Simulation summary

crystal; space group; system; functional; remark; highest-frequency Γ mode without LO–TO splitting [cm⁻¹]; measured
Ge2TeI2; R3m, #160; -; r2SCAN+rVV10; without LO-TO splitting; 186; -
rock-salt zinc telluride; -; -; PBEsol; without LO-TO splitting; 86; ZnTe (zinc blende, F-43m): highest zone-centre phonon 177 cm⁻¹ (single crystal, 300 K, off-resonance Raman)
Ti2MoRu; P4/mmm, #123; -; PBEsol; without LO-TO splitting; 330; -
zinc germanium nitride; R-3m, #166; (0001) biaxial strain, ε_∥ = -3.6%, ε_⊥ = 0; PBEsol; without LO-TO splitting; 692; unstrained ZnGeN2 (Pna21): highest zone-centre phonon 785.9 cm⁻¹ (single crystal, polarized micro-Raman)
alpha-titanium; P6_3/mmc, #194; -; r2SCAN; without LO-TO splitting; 169; -
V3Co; Pm-3n; -; PBEsol; without LO-TO splitting; 388; -
AlC2N3Te; Pmmn; -; r2SCAN+rVV10; without LO-TO splitting; 2333; -
CaCd2P2; P-3m1; -; PBEsol; without LO-TO splitting; 254; -
LiAg7; Fm-3m, #225; -; r2SCAN; without LO-TO splitting; 273; -
rutile germania; -; -2.4% isotropic strain within the (001) plane; CHGNet 0.3.0 (machine-learned potential); without LO-TO splitting; 810; unstrained GeO2 (rutile-type, P42/mnm): highest zone-centre phonon 873 cm⁻¹ (300 K, micro-Raman spectroscopy)
TaSiC2; P3m1, #156; -; MACE-MPA-0 (machine-learned potential); without LO-TO splitting; 593; -
matlockite-type lead fluoroiodide; -; -; r2SCAN+rVV10; without LO-TO splitting; 271; -
low-temperature LaIr2Si2; -; -; PET-OMAD-S (machine-learned potential); without LO-TO splitting; 405; -
calcium magnesium nitride; P-3m1, #164; -; PBEsol; without LO-TO splitting; 496; -
silver hydrogen fluoride; R-3m, #166; -; PBE; without LO-TO splitting; 1566; -
Mo3Ag; Pm-3m, #221; -; PBE; without LO-TO splitting; 228; -
TiWAlC; P-6m2; -; PET-OMAD-S (machine-learned potential); without LO-TO splitting; 693; -
HgTe; F-43m; at 8 GPa; PBEsol; without LO-TO splitting; 148; HgTe (zinc blende, F-43m): highest zone-centre phonon 116 cm⁻¹ (film, 1.5 K, resonant Raman scattering)
CaSr2Bi2; P-3m1, #164; -; PET-OMAD-S (machine-learned potential); without LO-TO splitting; 134; -
antifluorite magnesium stannide; -; at 1 GPa; revPBE; without LO-TO splitting; 227; Mg2Sn (antifluorite, Fm-3m) at ambient pressure: highest zone-centre phonon 221 cm⁻¹ (ceramic, 300 K, Raman spectroscopy)
rutile stannic oxide; -; at 1.5 GPa; PBEsol; without LO-TO splitting; 742; SnO2 (rutile, P42/mnm) at ambient pressure: highest zone-centre phonon 776 cm⁻¹ (B2g Raman)
cubic cadmium telluride; F-43m, #216; at 4 GPa; PBEsol; without LO-TO splitting; 163; CdTe (F-43m) at ambient pressure: highest zone-centre phonon 141 cm⁻¹ (Raman scattering)
Ga2AlPSb2; I-4m2, #119; -; PBEsol; without LO-TO splitting; 352; -
BAl2P3; I-4m2; -; PBEsol; without LO-TO splitting; 639; -